First ionization energy
- thulium: 6.18 eV
- ytterbium: 6.25 eV